In experiments on ZnMn2O4 (I41/amd), the volume is 10.80 Å³/atom (diffraction). When hetaerolite (zinc manganite) is calculated with r²SCAN+U, the volume is 11 Å³/atom.
When K<sub>2</sub>BaSb<sub>2</sub> (space group R-3m) is calculated with HSE06+D3, the volume is 35 Å³/atom.
We ran SevenNet-l3i5 (machine-learned potential) on PdPt<sub>4</sub> (space group C2/m) and found that its volume is 16 Å³/atom.
When Cu5Zn2Ga (space group I4/mmm) is calculated with DFT (r2SCAN), the volume is 12 Å³/atom.
We ran DFT (r2SCAN) on WFe<sub>2</sub>B<sub>2</sub> (space group P4/mbm) and found that its volume is 10 Å³/atom.
We ran DFT (r2SCAN) on Zr<sub>2</sub>NbGe<sub>6</sub> (space group C222) and found that its volume is 17 Å³/atom.
We ran AM05 on YGaCl6 (space group Fm-3m) and found that its volume is 31 Å³/atom.
We ran optB88-vdW on ordered Cs<sub>1.5</sub>Rb<sub>0.5</sub>O (space group P-4m2) and found that its volume is 30 Å³/atom.